DFT results

crystal  symmetry  system  theory  result  experimental value
LaHfSbO6  P312  +1% biaxial strain in the (11-20) plane  r2SCAN meta-GGA  median energy of the optical transitions 9.364 eV; energy relative to the unstrained cell 1.530 meV/atom; mean in-plane stress, positive in tension 1.920 GPa  -
VMnFe4Si2  R-3m  -  r2SCAN meta-GGA  volume 10.8 Å³ per atom  -
AgPuBr6  C2/m, #12  -  r2SCAN+rVV10  net moment 0.00 μB per atom  -
Ca4HoO(BO3)3  Cm, #8  -  r2SCAN meta-GGA  bulk over shear modulus 2.45; longitudinal sound speed 6.65 km/s; transverse sound speed 3.42 km/s; mean sound speed 3.83 km/s; Debye temperature 494 K; minimum lattice thermal conductivity 1.4 W/(m K)  -
Ba3Sr5Mo8O24  P222, #16  -  r2SCAN+U  net moment 0.00 μB per atom  -
Ti3Zn  I4/mmm, #139  -  r2SCAN meta-GGA  interband ε2 (3 eV) 19; interband ε2 (5 eV) 6.2  -
NiRhAsO6  P-31c  -  r2SCAN+U  log moment slope with log volume 0.43; hydrostatic bulk modulus 152 GPa  -
MgZnSe2  Pmc21  (110) surface, ending in MgZnSe2 over MgZnSe2  r2SCAN+rVV10  outer atoms move out from slab middle (Se) 0.17 Å; outer atoms move out from slab middle (Zn) -0.62 Å; outer atoms move out from slab middle (Mg) -0.45 Å  -
BeS (beryllium sulfide)  P6_3mc, #186  at 600 K  r2SCAN meta-GGA  frequency below which heat is carried (50%) 146 cm-1; frequency below which heat is carried (90%) 259 cm-1  -
Heusler NdAu2In  -  -  r2SCAN meta-GGA  colour CIELAB (L*) 86; colour CIELAB (a*) -1; colour CIELAB (b*) 23; colour CIELAB (C*) 23  -
ScMg5Ga6  Immm, #71  -  r2SCAN meta-GGA  states at the Fermi level per eV per atom of its element (Sc 3d) 0.82; states at the Fermi level per eV per atom of its element (Ga 4s) 0.072; states at the Fermi level per eV per atom of its element (Ga 4p) 0.37  -
Rb2CdGeSe4  I-4, #82  on the lattice of K2CdGeSe4  TPSSh  onset of strong absorption (10 per μm) 3.161 eV; reflectance at 589 nm 17.38 %; refractive index at 589 nm 2.430; extinction coefficient at 589 nm 0.000; refractive index at 193 nm 2.107; extinction coefficient at 193 nm 1.596  -
Cs2AgF4  I4/mmm, #139  -  r2SCAN meta-GGA  bulk over shear modulus 2.90; longitudinal sound speed 3.18 km/s; transverse sound speed 1.55 km/s; mean sound speed 1.74 km/s; Debye temperature 188 K; minimum lattice thermal conductivity 0.46 W/(m K)  -
Ca2Ta2O7 (calcium pyrotantalate)  C2/m, #12  -  r2SCAN+D3(BJ)  energy of formation -3.28 eV per atom  -
TiHfN2  R-3m  at 2 GPa  r2SCAN meta-GGA  volume 10.5 Å³ per atom  -
Hf3ZrCl8  R3m, #160  -  BEEF-vdW  energy of formation -1.63 eV per atom  -
Ni3Rh3Ga  R-3, #148  -  HSE06 hybrid DFT  calculated band gap 0.00 eV  -
MgCdSe2  P-4m2, #115  -  r2SCAN+rVV10  density 4.51 g/cm³; energy above competing phases 12 meV/atom; cohesive energy 3.22 eV/atom  -
alpha-yttrium trialuminide  -  -  DFT-LDA  net moment 0.00 μB per atom  -
Ni9AlB8  Cmcm, #63  (001) face, top layer Ni2B, then Ni  r2SCAN meta-GGA  work function 5.17 eV  -
Ni3Pt2O7  P-1  -  r2SCAN meta-GGA  calculated band gap 1.14 eV  -
CrSO4  C2/c, #15  -  DFT (PBEsol)  volume 13.9 Å³ per atom  -
Ba (barium)  Im-3m, #229  -  SCAN  bulk modulus 8 GPa  bulk modulus 9.4 GPa (experimental value quoted from the phonon study of Mizuki et al. 1985)
Co5Al4Ge  P4/mmm, #123  -  r2SCAN meta-GGA  volume 11.5 Å³ per atom  -